Calculated properties

Compound	Symmetry	Method	Result	measured
SnAg$_{3}$Pd$_{6}$	P2/m	r2SCAN meta-GGA	shear modulus μ 41 GPa; tensile modulus 112 GPa	-
Mo$_{2}$W$_{3}$Nb$_{2}$	R-3m	r2SCAN meta-GGA	shear modulus μ 116 GPa; tensile modulus 303 GPa; Poisson coefficient 0.31; mass density 13.5 g/cc; bulk modulus 265 GPa; A$_{U}$ 0.26	-
HfZrP	Pnma	r2SCAN meta-GGA	shear modulus μ 76.0 GPa; tensile modulus 192 GPa; Poisson coefficient 0.26; mass density 9.03 g/cc; bulk modulus 131 GPa; A$_{U}$ 1.1	-
LaTaGe3	P63/mmc	r2SCAN meta-GGA	shear modulus μ 68.8 GPa; tensile modulus 171 GPa; Poisson coefficient 0.24; mass density 8.64 g/cc; bulk modulus 112 GPa; A$_{U}$ 0.01	-
Sc$_{4}$PS$_{3}$	I4/mmm	r2SCAN meta-GGA	shear modulus μ 65.8 GPa; tensile modulus 163 GPa; Poisson coefficient 0.24; mass density 3.54 g/cc; bulk modulus 104 GPa; A$_{U}$ 0.75	-
CsCuSeS3	P213	r²SCAN+rVV10	shear modulus μ 7 GPa; tensile modulus 19 GPa	-
Rb$_{2}$W$_{2}$O$_{3}$(O$_{2}$)$_{4}$·3H$_{2}$O	P-1	r2SCAN meta-GGA	shear modulus μ 10 GPa; tensile modulus 27 GPa	-
scheelite dysprosium orthovanadate	-	r2SCAN meta-GGA	shear modulus μ 66.4 GPa; tensile modulus 175 GPa; Poisson coefficient 0.32; mass density 6.54 g/cc; bulk modulus 161 GPa; A$_{U}$ 0.41	bulk modulus 153 GPa (powder, high-pressure XRD in boron nitride)
Pd$_{3}$NiTiZr$_{2}$As$_{4}$	Pm	r2SCAN meta-GGA	shear modulus μ 57.0 GPa; tensile modulus 150 GPa; Poisson coefficient 0.32; mass density 7.92 g/cc; bulk modulus 135 GPa; A$_{U}$ 0.19	-
Re$_{2}$Mo$_{2}$H$_{3}$	P-3m1	r2SCAN meta-GGA	shear modulus μ 194 GPa; tensile modulus 484 GPa	-
C12H24Br2FeN24O6	P-1	r²SCAN+rVV10	shear modulus μ 10.9 GPa; tensile modulus 28.6 GPa; Poisson coefficient 0.31; mass density 2.00 g/cc; bulk modulus 19.1 GPa; A$_{U}$ 6.5	-
PtSr$_{2}$Ba$_{3}$	Immm	r2SCAN meta-GGA	shear modulus μ 7.7 GPa; tensile modulus 19.4 GPa; Poisson coefficient 0.26; mass density 4.07 g/cc; bulk modulus 13.2 GPa; A$_{U}$ 1.1	-
PtNi$_{2}$Zr	P4/mmm	r2SCAN meta-GGA	shear modulus μ 89.7 GPa; tensile modulus 235 GPa; Poisson coefficient 0.31; mass density 11.9 g/cc; bulk modulus 203 GPa; A$_{U}$ 0.14	-
glaserite-type K3Na(SeO4)2	P-3m1	r2SCAN meta-GGA	shear modulus μ 20.8 GPa; tensile modulus 52.0 GPa; Poisson coefficient 0.25; mass density 3.20 g/cc; bulk modulus 34.2 GPa; A$_{U}$ 0.36	-
CaSiO3	C2/c	r2SCAN meta-GGA	shear modulus μ 44.1 GPa; tensile modulus 112 GPa; Poisson coefficient 0.27; mass density 3.09 g/cc; bulk modulus 63.4 GPa; A$_{U}$ 3.8	bulk modulus 86 GPa (single crystal, single-crystal X-ray diffraction in a diamond-anvil cell to 9.94 GPa); CaSiO3 (wollastonite, triclinic, P-1): density 2.915 g/cm³
Rh$_{2}$Mg	P6$_{3}$/mmc	r2SCAN meta-GGA	shear modulus μ 57.5 GPa; tensile modulus 155 GPa; Poisson coefficient 0.35; mass density 8.12 g/cc; bulk modulus 169 GPa; A$_{U}$ 1.1	-
AlSi$_{4}$C$_{4}$N	Cmc2$_{1}$	r2SCAN meta-GGA	shear modulus μ 184 GPa; tensile modulus 434 GPa	-
Al$_{4}$YLa$_{3}$	P4/mmm	r2SCAN meta-GGA	shear modulus μ 32.8 GPa; tensile modulus 81.8 GPa; Poisson coefficient 0.25; mass density 4.79 g/cc; bulk modulus 54.2 GPa; A$_{U}$ 2.3	-
La$_{2}$OSeF$_{2}$	P6$_{3}$/m	r2SCAN meta-GGA	shear modulus μ 41.0 GPa; tensile modulus 105 GPa; Poisson coefficient 0.28; mass density 5.97 g/cc; bulk modulus 80.1 GPa; A$_{U}$ 0.13	-
TlRhNbLi	F-43m	r2SCAN meta-GGA	shear modulus μ 56 GPa; tensile modulus 148 GPa	-
ZnRu$_{5}$Nb$_{4}$	P4/mmm	r2SCAN meta-GGA	shear modulus μ 55.0 GPa; tensile modulus 153 GPa; Poisson coefficient 0.39; mass density 10.2 g/cc; bulk modulus 231 GPa; A$_{U}$ 1.7	-
AlFe$_{6}$V	P4/mmm	r2SCAN meta-GGA	shear modulus μ 81.9 GPa; tensile modulus 209 GPa; Poisson coefficient 0.28; mass density 7.07 g/cc; bulk modulus 154 GPa; A$_{U}$ 1.4	-
Ga$_{3}$Sc$_{2}$	Fdd2	r2SCAN meta-GGA	shear modulus μ 53 GPa; tensile modulus 133 GPa	-
ScFe$_{2}$F$_{9}$	P-3m1	r²SCAN+U	shear modulus μ 49 GPa; tensile modulus 127 GPa	-
Fe$_{3}$Ti$_{3}$Ge$_{2}$Si	P-62m	r2SCAN meta-GGA	shear modulus μ 90.9 GPa; tensile modulus 226 GPa; Poisson coefficient 0.25; mass density 6.52 g/cc; bulk modulus 148 GPa; A$_{U}$ 0.80	-
RuLa$_{3}$Sr	Cmmm	r2SCAN meta-GGA	shear modulus μ 13.3 GPa; tensile modulus 34.6 GPa; Poisson coefficient 0.30; mass density 5.29 g/cc; bulk modulus 27.9 GPa; A$_{U}$ 0.10	-
GeSbS	C2/m	r²SCAN+rVV10	shear modulus μ 10.9 GPa; tensile modulus 28.9 GPa; Poisson coefficient 0.33; mass density 4.83 g/cc; bulk modulus 23.4 GPa; A$_{U}$ 21	-
TmTlSe$_{2}$	R-3m	r²SCAN+rVV10	shear modulus μ 28.5 GPa; tensile modulus 71.3 GPa; Poisson coefficient 0.25; mass density 7.97 g/cc; bulk modulus 48.2 GPa; A$_{U}$ 0.77	-
LiBa2Fe2N3	C2/c	r2SCAN meta-GGA	shear modulus μ 31.5 GPa; tensile modulus 82.1 GPa; Poisson coefficient 0.30; mass density 5.27 g/cc; bulk modulus 68.1 GPa; A$_{U}$ 0.86	-
AlInAs$_{2}$	Pna2$_{1}$	r2SCAN meta-GGA	shear modulus μ 36 GPa; tensile modulus 91 GPa	-
SrCu6Al	Immm	r2SCAN meta-GGA	shear modulus μ 27.6 GPa; tensile modulus 73.3 GPa; Poisson coefficient 0.33; mass density 6.31 g/cc; bulk modulus 55.8 GPa; A$_{U}$ 3.7	-
Sc7Al3	Immm	r2SCAN meta-GGA	shear modulus μ 43.8 GPa; tensile modulus 109 GPa; Poisson coefficient 0.24; mass density 3.04 g/cc; bulk modulus 70.0 GPa; A$_{U}$ 0.64	-